We ran PET-MAD-S 1.6+D3(BJ) (machine-learned potential) on cubic barium difluoride (Fm-3m, cubic) and found that its volume is 19.6 Å³/atom. In experiments on it, the volume is 19.86 Å³/atom (diffraction). When BCa3Ir2 (C2/c, monoclinic) is calculated with DFT-r2SCAN, the permittivity at 633 nm (ε1) is -1.8 and the permittivity at 633 nm (ε2) is 8.9.